- Ni3(PbSe)2 (R-3m, hexagonal axes, 21 atoms per cell): unit cell volume (measured) 390 Å³
- CoBMo (Pnma, Z = 4, diffraction): unit cell volume (measured) 123 Å³
- ThMn4Cu3O12 (Im-3, 40 atoms per cell, diffraction): unit cell volume (measured) 398 Å³
- MgGeO3 (orthopyroxene, Pbca, Z = 16, 40 K, X-ray powder diffraction): unit cell volume (measured) 897 Å³